formula & space group & functional & calculated energy gap [eV] & lab value \\
\hline
calcium copper selenide (CaCu$_2$Se$_2$) & #164 & revM06 & 3.68 & - \\
GeHf$_2$O$_8$Ti & #35 & DD-RSH-CAM & 5.05 & - \\
CeRhAl4Si2 & P4/mmm & r²SCAN & 0.00 & band gap 0 eV (a metal, no gap) \\
lithium thallium lead chloride (LiTlPbCl$_4$) & #11 & r²SCAN+rVV10 & 3.92 & - \\
C$_2$H$_4$Sb$_4$ & #14 & HSE06+D3(BJ) & 0.00 & - \\
La2Rh3Al5 & Ibam & r²SCAN & 0.00 & - \\
silver manganese chloride (AgMn$_2$Cl$_8$) & #2 & HSE & 1.45 & - \\
lithium yttrium zinc arsenide (LiYZnAs$_2$) & #156 & DD-RSH-CAM with spin-orbit coupling & 0.78 & - \\